DFT results

compound & space group & case & expt. & method & remark & result \\
\hline
TiP-type HfAs & P63/mmc & - & - & r²SCAN & - & magnetic moment per atom 0.00 μB/atom \\
delafossite CuGaO2 & R-3m & +2% biaxial strain in the (0001) plane & - & GGA-PBEsol & - & lowest ω_opt(Γ) (< 0 if imaginary) 130.7 1/cm \\
SrWO4 & I-42m & - & SrWO4 (scheelite, I41/a): density 6.35 g/cm³ (calculated from X-ray cell) & r²SCAN & - & volumetric mass density 5.71 g/cm3; formation energy with respect to competing phases 109 meV per atom; cohesive energy per atom 6.30 eV/atom \\
CsSn2IBr4 & I4/mcm & - & - & r2SCAN with spin-orbit coupling & - & electronic band gap Eg at the r²SCAN+SOC level 1.97 eV \\
K4Ge2SiTe6 & P1 & - & - & r²SCAN & - & magnetic moment per atom 0.00 μB/atom \\
scandium nickel boride (ScNi4B) & P6/mmm & - & - & r²SCAN & - & formation energy -0.45 eV/atom \\
SrCd2Br3Cl3 & P31m & - & - & r2SCAN+D3 & - & formation energy -1.69 eV/atom \\
indium gallium aluminum phosphide (InGaAl2P4) & P-42m & - & - & GGA-PBEsol & - & computed band gap Eg 1.46 eV \\
intermetallic Al2La & Fd-3m & fixed Mg2La cell & - & r²SCAN & - & electronic DOS in a window of about ±0.2 eV centered on the Fermi energy 0.694 states/eV per atom \\
scandium hafnium titanium nitride (ScHf2TiN5) & Cm & - & - & r²SCAN & - & formation energy with respect to competing phases 26 meV per atom; cohesive energy per atom 6.94 eV/atom \\
K2NaRhF6 & Fm-3m & - & volume 14.62 Å³/atom (diffraction) & CHGNet 0.3.0 (machine-learned potential) & - & V/N 15.4 Å^3/atom \\
tetragonal thallium indium selenide & - & - & C33 83.54 GPa (single crystal, ultrasonic pulse-echo overlap), C44 11.88 GPa (single crystal, ultrasonic pulse-echo overlap) & GGA-PBEsol & - & elastic stiffness constant C33 78.85 GPa; elastic stiffness constant C44 12.93 GPa; Poisson's ratio (Voigt–Reuss–Hill average) 0.288; longitudinal wave speed cL in a polycrystal 2.615 km s⁻¹; speed of sound (shear waves, polycrystal) 1.427 km s⁻¹; Debye temperature from elastic constants 157.6 K \\
BaSrScAlPo5 & Cmc21 & - & - & r2SCAN+rVV10 & - & computed band gap Eg 1.05 eV \\
CaFe2P2 & I4/mmm & - & - & GGA-PBEsol & - & magnetic moment per atom 0.00 μB/atom \\
lanthanum cadmium germanide (LaCd2Ge2) & P-3m1 & - & - & r²SCAN & - & electronic DOS in a window of about ±0.2 eV centered on the Fermi energy 0.469 states/eV per atom; Voigt–Reuss–Hill shear modulus 24.60 GPa; VRH Young's modulus 65.33 GPa; elastic stiffness constant C11 107.3 GPa; elastic stiffness constant C12 41.25 GPa; elastic stiffness constant C13 44.03 GPa \\
Li4Co7O14 & C2/m & - & - & r2SCAN+U & - & formation energy -1.41 eV/atom \\
ordered Sc0.5In0.5N & R-3m & - & - & r²SCAN & - & elastic stiffness constant C13 99.16 GPa; elastic stiffness constant C33 377.7 GPa; elastic stiffness constant C44 91.84 GPa; Poisson's ratio (Voigt–Reuss–Hill average) 0.256; longitudinal wave speed cL in a polycrystal 7.399 km s⁻¹; speed of sound (shear waves, polycrystal) 4.235 km s⁻¹ \\
bcc metallic silver & - & - & - & LDA & doubtful & electronic DOS in a window of about ±0.2 eV centered on the Fermi energy 0.280 states/eV per atom \\
strontium mercury sulfide (SrHgS2) & C2/m & temperature: 300 & - & Boltzmann equation in PET-OMAD (on a structure that the potential relaxed and DFT didn't) & - & phonon mean-free-path at a normalised accumulated thermal conductivity of 0.5 at 300 K (Peierls–Boltzmann equation, ML interatomic potential) 9.9 nm \\
potassium yttrium copper selenide (K2YCuSe3) & P21/m & - & - & HSE & - & computed min. direct gap 0.57 eV; volumetric mass density 3.86 g/cm3; formation energy with respect to competing phases 63 meV per atom \\
EuTiSbO6 & P312 & - & - & r²SCAN & the magnetic order is undecided & magnetic moment per atom 0.67 μB/atom \\
lead palladium oxide (PbPdO4) & P2/c & - & - & r2SCAN+rVV10 & - & V/N 12.3 Å^3/atom \\
Cs2CuInBr6 & Fm-3m & - & - & r2SCAN+rVV10 & - & formation energy -1.33 eV/atom \\
lanthanum silver niobium oxide (LaAgNb4O12) & P2/c & - & - & HSE & - & computed band gap Eg 3.23 eV \\
rubidium silver telluride (RbAg3Te2) & P-1 & - & - & r2SCAN+rVV10 & - & volumetric mass density 6.55 g/cm3; cohesive energy per atom 3.01 eV/atom \\
cesium rubidium lutetium fluoride (CsRb2LuF6) & Fm-3m & - & - & r²SCAN & without LO-TO splitting & maximum zone-center phonon frequency (no LO-TO splitting) 515 1/cm \\
indium palladium antimonide (InPd2Sb) & P-6m2 & fixed InCu2Sb cell & - & optB88-vdW & - & electronic DOS in a window of about ±0.2 eV centered on the Fermi energy 0.456 states/eV per atom; average Fermi velocity 8.304 10⁵ m/s \\
potassium copper sulfide (K3Cu4S4) & P2/m & - & - & r2SCAN+rVV10 & - & V/N 21.0 Å^3/atom \\
Cs3OCl & Pnma & - & - & MACE-MPA-0 (machine-learned potential) & - & formation energy -1.48 eV/atom \\
zinc-blende HgSe & F-43m & at 6 GPa & HgSe (F-43m) at ambient pressure: volume 28.07 Å³/atom (diffraction) & GGA-PBEsol & - & V/N 26.5 Å^3/atom \\
TiRu & Pm-3m & on the lattice of ZrRu & - & GGA-PBEsol & - & intrinsic resistivity at 300 K 11.5 micro-ohm cm \\
aluminum indium oxide (AlInO3) & R3c & - & - & GGA-PBE & - & static dielectric constant κ 14.2 \\